Computed values

Q: What does hybrid DFT (HSE06) give for tungsten(VI) iodide (WI₆) in P3̄1m?
A: The calculated band gap is 0.10 eV.

Task: estimate the DFT (r2SCAN) result for RhAgSn₄ in I4/mcm.
Answer: width of hyperbolic range 0.00 eV and mean interband ε2 from 800 to 2500 nm 46

Task: estimate the hybrid DFT (HSE06) result for cadmium germanium diphosphide chalcopyrite.
Answer: lattice constant a 5.762 Å, lattice constant c 10.84 Å, density 4.558 g/cm³, mean distance to the nearest neighbour 2.394 Å, shortest distance from Ge to its first shell of neighbours 2.337 Å and longest distance from Ge to its first shell of neighbours 2.337 Å
Measurements on it find a = 5.741, c = 10.775 Å and a density of 4.48 g/cm³ (chalcopyrite).

Task: estimate the DFT (r2SCAN) result for PtRuO₄ in I4₁md.
Answer: electrons per atom (filled shells, Pt 5d) 7.6, band centre from the valence band top (filled shells, Pt 5d) -4.70 eV, electrons per atom (filled shells, Ru 4d) 5.9, band centre from the valence band top (filled shells, Ru 4d) -3.52 eV, electrons per atom (filled shells, O 2p) 4.8 and band centre from the valence band top (filled shells, O 2p) -4.99 eV

Task: estimate the r2SCAN+SOC result for Ga₂AlN₂P in Imm2.
Answer: mean electron effective mass 0.18 electron masses

Task: estimate the DFT-PBEsol result for CsNaOsO₄ in I4̄ (remark: doubtful).
Answer: calculated smallest direct gap 1.208 eV

Q: What does DFT (r2SCAN) give for the point defect Sn_Al (site 3 of 3) in Ca₂MgAu₃Al₄ in C222 (1 in 12)?
A: The lattice constant a is 6.073 Å, the lattice constant b is 6.079 Å, the lattice constant c is 11.28 Å, the mean distance from the doped site to its 5 nearest neighbours is 2.817 Å and the change in volume per atom is 1.395 %.

Task: estimate the DFT (r2SCAN) result for CaB2C2 in I4/mcm (remark: without LO-TO splitting).
Answer: highest zone-center phonon frequency 1297 cm⁻¹

Task: estimate the hybrid DFT (HSE06) result for NaRhSeS in R3m.
Answer: calculated band gap 1.86 eV

Q: What does DFT (r2SCAN) give for Zr₄SiN₅ in R3̄m (at 2 GPa)?
A: The change in volume is -0.797 %.

Q: What does r2SCAN+rVV10 and PBEsol give for CsGdHgSe₃ in Cmcm?
A: The strongest infrared line is 123 cm-1, the strongest infrared line's intensity is 365 km/mol, the total infrared intensity is 961 km/mol and the highest polar longitudinal frequency is 200 cm-1.

Q: What does r2SCAN+rVV10 give for C₂H₈Br₂Si₂ in Pbca?
A: The field gradient Vzz (Si) is 8.80 ×10²¹ V/m², the field gradient's asymmetry (Si) is 0.14, the field gradient Vzz (C) is 1.07 ×10²¹ V/m², the field gradient's asymmetry (C) is 0.54, the field gradient Vzz (Br) is 40.5 ×10²¹ V/m² and the field gradient's asymmetry (Br) is 0.07.

Q: What does r2SCAN+rVV10 give for the (100) surface of LaRhNiGa2 in P4/nmm (4.3 Å film)?
A: The work function is 2.72 eV.

Q: What does r2SCAN+rVV10 give for CsTe₄ in P2₁/c?
A: The formation energy is -0.48 eV per atom.

Task: estimate the r2SCAN+rVV10 result for a film of cubic ZrN(100) on trigonal SrMg₂Sb₂(101̄1).
Answer: shortest distance across 2.18 Å and interface dipole -0.55 eV

Q: What does DFT (r2SCAN) give for a neutral Sc vacancy in ScNiGa2 in Cmcm (Sc-rich)?
A: The formation energy is 3.35 eV.